Calculated properties

According to r²SCAN+rVV10, CsTlY2Te4 [#10] has an atomic volume of 36.7 Å³/atom. According to PBE, CsMnCl3 (caesium manganese chloride) [#166] has an atomic volume of 28.9 Å³/atom. Measurements on it find a volume of 27.94 Å³/atom (diffraction). At the r²SCAN level, BaFe4O7 [#149] shows an atomic volume of 13.1 Å³/atom. Measurements on BaFe4O7 (P63/m) find a volume of 13.27 Å³/atom (diffraction). According to r²SCAN+rVV10, tetragonal PbVO3 has an atomic volume of 13.2 Å³/atom. In the lab, it shows a volume of 13.45 Å³/atom (90 K, diffraction). According to MACE-MPA-0 (machine-learned potential), ordered Sc0.5In0.5N [#166] has an atomic volume of 12.2 Å³/atom. At the r²SCAN level, NaLi3Zr2N4 [P-3m1] shows an atomic volume of 11.3 Å³/atom. At the PBE level, ordered LiBr0.75Cl0.25 [#221] shows an atomic volume of 20.0 Å³/atom. At the r²SCAN level, Sr2La3N3H4 [#139] shows an atomic volume of 16.9 Å³/atom.